wurtzite boron phosphide (BP) (P63mc, hexagonal); DFT-PBEsol; lowest optical phonon at the zone centre (negative if imaginary): 209.6 cm⁻¹; mean linear thermal expansion coefficient at 300 K: 2.791 10⁻⁶/K; thermal expansion coefficient across the c axis at 300 K: 2.710 10⁻⁶/K; thermal expansion coefficient along the c axis at 300 K: 2.954 10⁻⁶/K; mean Grüneisen parameter at 300 K: 0.673; heat capacity at constant pressure at 300 K: 29.42 J/(mol K); vs measured: BP (F-43m): linear thermal expansion coefficient = 3.6 10⁻⁶/K (300 K), heat capacity = 31.34 J/(mol K) (300 K, handbook value); BP (zincblende, F-43m): linear thermal expansion coefficient = 3.65 10⁻⁶/K
W-Ru-Al compound WRu2Al (Fm-3m, cubic); DFT-PBEsol; lowest optical phonon at the zone centre (negative if imaginary): 148.4 cm⁻¹; mean linear thermal expansion coefficient at 300 K: 7.737 10⁻⁶/K; mean Grüneisen parameter at 300 K: 2.312; heat capacity at constant pressure at 300 K: 96.12 J/(mol K); entropy at 298.15 K: 126.00 J/(mol K)
rutile GeO2 (P42/mnm); DFT-PBEsol; lowest optical phonon at the zone centre (negative if imaginary): 150.8 cm⁻¹; mean linear thermal expansion coefficient at 300 K: 5.471 10⁻⁶/K; thermal expansion coefficient across the c axis at 300 K: 6.879 10⁻⁶/K; thermal expansion coefficient along the c axis at 300 K: 2.656 10⁻⁶/K; mean Grüneisen parameter at 300 K: 1.196; heat capacity at constant pressure at 300 K: 52.35 J/(mol K); vs measured: linear thermal expansion coefficient = 4.51 10⁻⁶/K (tetragonal, 300 K, directional average), linear thermal expansion coefficient = 7.01 10⁻⁶/K (tetragonal, in the basal plane, 300 K), linear thermal expansion coefficient = 1.61 10⁻⁶/K (tetragonal, along c, 300 K), Grüneisen parameter = 1.166 (rutile, 293 K, thermal, from Hill average bulk modulus, ultrasonic pulse), heat capacity = 11.976 cal/(mol K) (tetragonal, 298 K)
lead fluoride (PbF2) (Fm-3m, cubic); PET-OMAD-S (machine-learned potential); lowest optical phonon at the zone centre (negative if imaginary): 104.9 cm⁻¹; mean linear thermal expansion coefficient at 300 K: 34.89 10⁻⁶/K; mean Grüneisen parameter at 300 K: 3.153; heat capacity at constant pressure at 300 K: 78.24 J/(mol K); entropy at 298.15 K: 114.66 J/(mol K); vs measured: linear thermal expansion coefficient = 25.4 10⁻⁶/K (295 K, X-ray diffraction), Grüneisen parameter = 2.08 (fluorite, thermal expansion data), heat capacity = 73.8 J/(mol K) (cubic, 282 K), standard entropy = 114.4 J/(mol K) (β, 298.15 K)
zirconium nickel tin half-Heusler (ZrNiSn); DFT-PBEsol; lowest optical phonon at the zone centre (negative if imaginary): 198.9 cm⁻¹; mean linear thermal expansion coefficient at 300 K: 8.034 10⁻⁶/K; mean Grüneisen parameter at 300 K: 1.558; heat capacity at constant pressure at 300 K: 70.98 J/(mol K); entropy at 298.15 K: 93.15 J/(mol K); vs measured: linear thermal expansion coefficient = 12.1 10⁻⁶/K (313 to 963 K, dilatometry)
defect chalcopyrite mercury gallium selenide (HgGa2Se4) (I-4, tetragonal); DFT-PBEsol; lowest optical phonon at the zone centre (negative if imaginary): 49.58 cm⁻¹; mean linear thermal expansion coefficient at 300 K: 9.558 10⁻⁶/K; mean Grüneisen parameter at 300 K: 0.675; heat capacity at constant pressure at 300 K: 167.30 J/(mol K); entropy at 298.15 K: 278.04 J/(mol K)
α-gallium oxide (Ga2O3) (R-3c, rhombohedral), 12 GPa; DFT-PBEsol; lowest optical phonon at the zone centre (negative if imaginary): 166.0 cm⁻¹; mean linear thermal expansion coefficient at 300 K: 5.045 10⁻⁶/K; mean Grüneisen parameter at 300 K: 1.255; heat capacity at constant pressure at 300 K: 91.10 J/(mol K); entropy at 298.15 K: 78.10 J/(mol K); vs measured: Ga2O3 (C2/m) at ambient pressure: heat capacity = 91.8 J/(mol K) (298 K), standard entropy = 84.68 J/(mol K) (298 K); Ga2O3 (α (corundum), R-3c) at ambient pressure: linear thermal expansion coefficient = 11 10⁻⁶/K (powder, along c)
iridium oxide (IrO2) (P42/mnm, tetragonal); PET-OMAD-S (machine-learned potential); lowest optical phonon at the zone centre (negative if imaginary): 170.1 cm⁻¹; mean linear thermal expansion coefficient at 300 K: 2.450 10⁻⁶/K; mean Grüneisen parameter at 300 K: 0.758; heat capacity at constant pressure at 300 K: 51.90 J/(mol K); entropy at 298.15 K: 49.50 J/(mol K); vs measured: linear thermal expansion coefficient = 3.8 10⁻⁶/K (in the basal plane, 300 K), heat capacity = 57.3 J/(mol K) (298 K), standard entropy = 51 J/(mol K) (tetragonal, 298 K)
Li2MgTl (Fm-3m); PET-OMAD-S (machine-learned potential); lowest optical phonon at the zone centre (negative if imaginary): 132.2 cm⁻¹; mean linear thermal expansion coefficient at 300 K: 33.67 10⁻⁶/K; mean Grüneisen parameter at 300 K: 1.560; heat capacity at constant pressure at 300 K: 94.32 J/(mol K); entropy at 298.15 K: 130.92 J/(mol K)
La-Zn compound LaZn5 (P6/mmm, hexagonal); PET-OMAD-S (machine-learned potential); lowest optical phonon at the zone centre (negative if imaginary): 78.55 cm⁻¹; mean linear thermal expansion coefficient at 300 K: 21.91 10⁻⁶/K; mean Grüneisen parameter at 300 K: 2.212; heat capacity at constant pressure at 300 K: 151.20 J/(mol K); entropy at 298.15 K: 243.00 J/(mol K)
thallium bismuth sulfide (TlBiS2) (R-3m, rhombohedral); PET-OMAD-S (machine-learned potential); lowest optical phonon at the zone centre (negative if imaginary): 42.19 cm⁻¹; mean linear thermal expansion coefficient at 300 K: 24.32 10⁻⁶/K; mean Grüneisen parameter at 300 K: 2.030; heat capacity at constant pressure at 300 K: 100.72 J/(mol K); entropy at 298.15 K: 181.36 J/(mol K)
As2 B1 Ga2 Sb1 (I-4m2, tetragonal); DFT-PBEsol; lowest optical phonon at the zone centre (negative if imaginary): 52.91 cm⁻¹; mean linear thermal expansion coefficient at 300 K: 4.559 10⁻⁶/K; mean Grüneisen parameter at 300 K: 0.587; heat capacity at constant pressure at 300 K: 134.82 J/(mol K); entropy at 298.15 K: 187.20 J/(mol K)
antifluorite magnesium germanide (Mg2Ge) (Fm-3m, cubic), 3 GPa; DFT-PBE; lowest optical phonon at the zone centre (negative if imaginary): 231.2 cm⁻¹; mean linear thermal expansion coefficient at 300 K: 12.88 10⁻⁶/K; mean Grüneisen parameter at 300 K: 1.322; heat capacity at constant pressure at 300 K: 69.87 J/(mol K); entropy at 298.15 K: 85.89 J/(mol K); vs measured: Mg2Ge (Fm-3m) at ambient pressure: linear thermal expansion coefficient = 15 10⁻⁶/K (300 K), Grüneisen parameter = 1.46 (polycrystal, 295 K, macroscopic value from thermal expansion and calorimetry), heat capacity = 16.62 cal/(mol K) (298 K), standard entropy = 20.67 cal/(mol K) (298 K)
rubidium lanthanum sulfide RbLaS2 (R-3m, rhombohedral); PET-OMAD-S (machine-learned potential); lowest optical phonon at the zone centre (negative if imaginary): 68.91 cm⁻¹; mean linear thermal expansion coefficient at 300 K: 20.84 10⁻⁶/K; thermal expansion coefficient across the c axis at 300 K: 15.98 10⁻⁶/K; thermal expansion coefficient along the c axis at 300 K: 30.54 10⁻⁶/K; mean Grüneisen parameter at 300 K: 1.496; heat capacity at constant pressure at 300 K: 99.04 J/(mol K)
indium gallium phosphide In2GaP3 (I-4m2, tetragonal); DFT-PBEsol; lowest optical phonon at the zone centre (negative if imaginary): 61.57 cm⁻¹; mean linear thermal expansion coefficient at 300 K: 4.735 10⁻⁶/K; mean Grüneisen parameter at 300 K: 0.642; heat capacity at constant pressure at 300 K: 134.76 J/(mol K); entropy at 298.15 K: 182.70 J/(mol K)
wurtzite gallium phosphide (GaP); DFT-PBEsol; lowest optical phonon at the zone centre (negative if imaginary): 73.16 cm⁻¹; mean linear thermal expansion coefficient at 300 K: 4.824 10⁻⁶/K; thermal expansion coefficient across the c axis at 300 K: 4.766 10⁻⁶/K; thermal expansion coefficient along the c axis at 300 K: 4.939 10⁻⁶/K; mean Grüneisen parameter at 300 K: 0.674; heat capacity at constant pressure at 300 K: 43.78 J/(mol K); vs measured: GaP (F-43m): linear thermal expansion coefficient = 4.7 10⁻⁶/K (298 K), Grüneisen parameter = 0.76 (high-temperature value, thermal expansion), heat capacity = 43.64 J/(mol K); GaP (cubic, F-43m): linear thermal expansion coefficient = 5.3 10⁻⁶/K; GaP (zincblende, F-43m): linear thermal expansion coefficient = 5.3 10⁻⁶/K (300 K)
NiAs-type rhodium monotelluride (RhTe); DFT-PBEsol; lowest optical phonon at the zone centre (negative if imaginary): 80.21 cm⁻¹; mean linear thermal expansion coefficient at 300 K: 11.21 10⁻⁶/K; thermal expansion coefficient across the c axis at 300 K: 14.45 10⁻⁶/K; thermal expansion coefficient along the c axis at 300 K: 4.715 10⁻⁶/K; mean Grüneisen parameter at 300 K: 2.340; heat capacity at constant pressure at 300 K: 50.32 J/(mol K)
L12 Pd3Sn (Pm-3m, cubic); PET-OMAD-S (machine-learned potential); lowest optical phonon at the zone centre (negative if imaginary): 114.2 cm⁻¹; mean linear thermal expansion coefficient at 300 K: 12.87 10⁻⁶/K; mean Grüneisen parameter at 300 K: 2.469; heat capacity at constant pressure at 300 K: 99.00 J/(mol K); entropy at 298.15 K: 152.36 J/(mol K); vs measured: linear thermal expansion coefficient = 12.8 10⁻⁶/K (293 K)
delta′-NbN (P63/mmc); PET-OMAD-S (machine-learned potential); lowest optical phonon at the zone centre (negative if imaginary): 184.9 cm⁻¹; mean linear thermal expansion coefficient at 300 K: 5.780 10⁻⁶/K; thermal expansion coefficient across the c axis at 300 K: 8.778 10⁻⁶/K; thermal expansion coefficient along the c axis at 300 K: -0.217 10⁻⁶/K; mean Grüneisen parameter at 300 K: 1.717; heat capacity at constant pressure at 300 K: 37.72 J/(mol K); vs measured: NbN (cubic, Fm-3m): linear thermal expansion coefficient = 10.1 10⁻⁶/K (293 to 1273 K); NbN (phase not stated): heat capacity = 38.99 J/(mol K) (298.15 K)
Al2NP (P3m1); DFT-PBEsol; lowest optical phonon at the zone centre (negative if imaginary): 145.4 cm⁻¹; mean linear thermal expansion coefficient at 300 K: 4.620 10⁻⁶/K; mean Grüneisen parameter at 300 K: 0.764; heat capacity at constant pressure at 300 K: 76.20 J/(mol K); entropy at 298.15 K: 69.36 J/(mol K)
Be-Co compound Be5Co (F-43m, cubic); DFT (LDA); lowest optical phonon at the zone centre (negative if imaginary): 302.7 cm⁻¹; mean linear thermal expansion coefficient at 300 K: 10.43 10⁻⁶/K; mean Grüneisen parameter at 300 K: 1.411; heat capacity at constant pressure at 300 K: 102.24 J/(mol K); entropy at 298.15 K: 75.00 J/(mol K)
antifluorite sodium oxide (Na2O); PET-OMAD-S (machine-learned potential); lowest optical phonon at the zone centre (negative if imaginary): 237.8 cm⁻¹; mean linear thermal expansion coefficient at 300 K: 26.29 10⁻⁶/K; mean Grüneisen parameter at 300 K: 1.428; heat capacity at constant pressure at 300 K: 69.45 J/(mol K); entropy at 298.15 K: 77.04 J/(mol K); vs measured: heat capacity = 68.2 J/(mol K) (C1 type, 298 K), standard entropy = 75.06 J/(mol K) (298.15 K)
Ti-Al compound TiAl2 (Cmcm, orthorhombic); DFT-PBEsol; lowest optical phonon at the zone centre (negative if imaginary): 173.0 cm⁻¹; mean linear thermal expansion coefficient at 300 K: 10.72 10⁻⁶/K; mean Grüneisen parameter at 300 K: 1.482; heat capacity at constant pressure at 300 K: 68.88 J/(mol K); entropy at 298.15 K: 72.75 J/(mol K)
CrSi2 (P6422); DFT-PBEsol; lowest optical phonon at the zone centre (negative if imaginary): 205.3 cm⁻¹; mean linear thermal expansion coefficient at 300 K: 7.511 10⁻⁶/K; thermal expansion coefficient across the c axis at 300 K: 8.124 10⁻⁶/K; thermal expansion coefficient along the c axis at 300 K: 6.283 10⁻⁶/K; mean Grüneisen parameter at 300 K: 1.646; heat capacity at constant pressure at 300 K: 61.38 J/(mol K); vs measured: linear thermal expansion coefficient = 12.1 10⁻⁶/K (powder, 295 to 800 K, X-ray diffraction of Dasgupta et al.), linear thermal expansion coefficient = 14.58 10⁻⁶/K (in the basal plane, 295 to 800 K, powder X-ray diffraction), linear thermal expansion coefficient = 7.51 10⁻⁶/K (along c, 295 to 800 K, powder X-ray diffraction), Grüneisen parameter = 2 (295 K, approximate), heat capacity = 60.37 J/(mol K) (300 K, bulk sample)